For hydrogen, the ionization energy is 13.60 eV.

What is the ionization energy of helium? It is 24.59 eV.